| Element | First ionisation energy (eV) |
|---|---|
| Fr | 4.07 |
| Zr | 6.63 |
| Fe | 7.90 |
| Ba | 5.21 |
| Os | 8.44 |
| Cu | 7.73 |